According to AM05, antiperovskite La3InN (Pm-3m) has an average volume per atom of 26.5 Å3/atom. Experiment gives it a volume of 26.96 Å³/atom (diffraction).